DFT results

At the HSE06 hybrid DFT level, Sn4TeSe3 (space group Pm-3m) (remark: doubtful: it includes the strain energy of another functional's geometry) shows a ΔH_mix relative to SnTe (Fm-3m) and SnSe (Fm-3m) of 6.261 meV/atom.
According to r2SCAN meta-GGA, a sheet of SnS2 (two layers, parallel, S over S) has a calculated direct band gap of 2.067 eV.
According to r2SCAN meta-GGA, CaCu4As2 (space group R-3m) has a solar absorptance of a flat surface of 55 %, a negative of the ratio of the real to the imaginary part of the permittivity at 800 nm of 0.00, a reflectance R at λ = 800 nm of 47 %, a visible light transmittance of a film 10 nm thick of 23 %, a variation of reflectance R with polarisation at 800 nm of 3 points and an E_p,mid/E_p,max of the three principal plasma energies of 1.
When Li3NbO4 (I-43m) is measured, the volume is 9.30 Å³/atom (295 K, diffraction). According to HSE06 hybrid DFT, Li3NbO4 (space group I-43m) has an atomic volume of 9.2 A^3/atom.
As measured, Li2O (Fm-3m) has a = 4.628 Å (antifluorite) and a density of 2.01 g/cm³ (288 to 293 K). At the DFT (PBEsol) level, α-dilithium oxide shows a lattice constant a of 4.575 angstrom, a density ρ of 2.072 g/cm³ and an average nearest-neighbour interatomic distance of 1.981 angstrom.
Measurements on WB2 (P63/mmc) find a volume of 8.91 Å³/atom (diffraction). At the DFT (PBE) level, hP12-tungsten diboride shows an atomic volume of 9.2 A^3/atom.
At the DFT (PBEsol) level, ordered Sc0.5Ga0.5N (space group P-4m2) shows a wavenumber of the lowest-lying optical phonon at the Brillouin zone centre (negative if imaginary) of 193.7 cm⁻¹, an isotropic average of the lattice thermal conductivity tensor at 300 K of 50.61 W/m-K, a lattice thermal conductivity perpendicular to the c axis at 300 K of 59.34 W/m-K, a c-axis lattice thermal conductivity at 300 K of 33.14 W/m-K and a mean κ_lat of the monoisotopic crystal at T = 300 K of 52.03 W/m-K.
At the r2SCAN meta-GGA level, NaCaBO3 (space group P-62m) shows an ε_∞ of 2.61, a minimum optical vibrational frequency of 53 cm⁻¹, an ω_max(Γ) with LO–TO splitting of 1377 cm⁻¹ and an inverse effective dielectric constant (1/ε_∞ − 1/ε_0) of 0.230.
At the r2SCAN with spin-orbit coupling level, Rb2Au3Sb (space group R3m) shows a r²SCAN band gap including spin–orbit coupling of 0.34 eV.
At the r2SCAN+rVV10 level, LaLuN2 (space group R-3m) (remark: without LO-TO splitting) shows a highest phonon wavenumber at q = 0 (without LO–TO splitting) of 540 cm⁻¹.
According to r2SCAN+U+rVV10, FeTcO3 (space group Cc) has a density ρ of 6.23 g/cm³ and an E_hull (compound itself excluded from the hull) of 43 meV/atom.
At the HSE06 hybrid DFT level, K2CuAuCl6 (space group C2/m) shows a calculated direct gap E_g^dir of 0.61 eV.
At the HSE06 hybrid DFT level, brucite MgH2O2 (space group P-3m1) (-0.5% uniaxial strain along [11-20]) shows a calculated band gap of 6.42 eV.
At the SevenNet-l3i5 (machine-learned potential) level, VMoC (space group R3m) shows a bulk modulus K of 224 GPa.
According to r2SCAN+rVV10, KTa3SnSb4 (space group P6/mmm) has a density ρ of 7.64 g/cm³, an E_hull (compound itself excluded from the hull) of 55 meV/atom, a cohesion energy of 4.74 eV/atom and a DOS at the Fermi level of 0.23 per eV per atom.
According to r2SCAN meta-GGA, ordered Cs0.5Rb0.5C (space group Pnma) has a density ρ of 3.45 g/cm³, an E_hull (compound itself excluded from the hull) of 219 meV/atom and a cohesion energy of 3.99 eV/atom.